First-principles data

Pt$_2$Pb$_3$(01$\bar{1}$2) surface (P$\bar{3}$m1) by r²SCAN+rVV10 -> work function 3.99 eV
FeNiB$_2$(010) surface (Pmn2$_1$), thickness t = 15.2 Å by DFT (PBE) (remark: doubtful) -> work function 4.05 eV
B2 IrAl(110) surface (Pm$\bar{3}$m), thickness t = 14.8 Å by DFT-LDA -> work function 5.26 eV
NbSSe, neutral S-on-Se antisite in a sheet, 36-atom cell by DFT (PBEsol) (remark: doubtful) -> work function 5.72 eV
La$_2$Bi(112) surface (I4/mmm) by DFT (PBE) -> work function 2.97 eV
KNb$_2$S$_4$(010) surface (Pmm2) by r2SCAN meta-GGA -> work function 1.13 eV
L10 TiGa(110) surface by r²SCAN+rVV10 -> work function 4.16 eV
Ba2AuAl (P21/m), (102) surface by r2SCAN meta-GGA -> work function 2.71 eV
V2MnFe (P4/mmm), (110) surface, 4.0 Å film by DFT (PBE) (remark: doubtful) -> work function 4.58 eV
AcPt$_2$Si$_2$(311) surface (C2/m) by r2SCAN meta-GGA -> work function 3.97 eV
Mn3Sn (P63/mmc), (0001) surface, 6.5 Å film by DFT (PBE) -> work function 4.27 eV
WSSe, Bi atom occupying a Se lattice site in a sheet, 25% Bi-doped by DFT (PBEsol) (remark: doubtful) -> work function 4.47 eV
CuInF4 (C2/m), (100) surface, 10.3 Å film by PBE+U+D3(BJ) -> work function 5.60 eV
C, atomically thin sheet by r²SCAN+rVV10 -> work function 4.28 eV
SrNi$_2$Si$_2$(001) surface (I4/mmm), ISPIN = 1 by r2SCAN meta-GGA -> work function 1.43 eV
SnBi$_2$Te$_4$, I atom occupying a Te lattice site (6-fold site) in a sheet, 6.25% I-doped by B3LYP -> work function 3.81 eV
TaNbCN(11$\bar{2}$0) surface (R3m), thickness t = 9.5 Å by DFT (PBE) -> work function 3.85 eV
Re$_3$P$_7$(211) surface (Im$\bar{3}$m) by r2SCAN meta-GGA -> work function 5.04 eV
NaFeAs (P4/nmm), (100) surface, 7.7 Å film by WC (remark: doubtful) -> work function 2.98 eV; vs experimental value: NaFeAs (P4/nmm): work function 2.45 eV (on the (001) face, by laser photoemission, on a cleaved crystal)
AuInSn (P3m1), (11-20) surface, 7.5 Å film by DFT (PBE) -> work function 4.19 eV
Au$_3$In(100) surface (Pmmn), thickness t = 7.1 Å by PBE+D3(BJ) -> work function 4.64 eV
WNi(110) surface (P4/mmm), thickness t = 9.3 Å by DFT-LDA -> work function 4.67 eV
Cu3Au-type Ni$_3$Mn(111) surface, thickness t = 8.1 Å by DFT (PBEsol) -> work function 4.94 eV
Ti$_2$Sb(001) surface (I4/mmm) by r2SCAN meta-GGA -> work function 3.54 eV
Ti$_5$SbTe$_2$(001) surface (I4/mcm) by r2SCAN meta-GGA -> work function 3.58 eV
TiSe$_2$, atomically thin sheet, parallel-stacked bilayer with Se directly above non-interfacial Se by r2SCAN meta-GGA -> work function 5.45 eV
CaCuAs (P63/mmc), (0001) surface by r²SCAN+rVV10 -> work function 1.99 eV
TiN(001) surface, thickness t = 10.5 Å by DFT (PBE) -> work function 2.71 eV; vs experimental value: TiN (Fm-3m): work function 3.74 eV (approximate value)
NbC, film, in (0001) orientation,, approximately 9 Å thick, with Ta on the outermost Nb sites by DFT (PBE) -> work function 3.63 eV
Cd, (111) film, about 13 Å thick, with Sn for the outermost Cd by rSCAN -> work function 3.97 eV
AgS(100) surface (Fm$\bar{3}$m) by r2SCAN meta-GGA -> work function 5.52 eV
eta-TiNi$_3$(0001) surface (P6$_3$/mmc), thickness t = 6.2 Å by r2SCAN meta-GGA -> work function 5.03 eV